DFT results

Crystal, Symmetry, lab value, Theory, Calculated Eg (direct) [eV]
C22F14, C2/m, "C22F14 (P21/c): band gap = 2.5 eV (film, 10 nm)", HSE, 2.97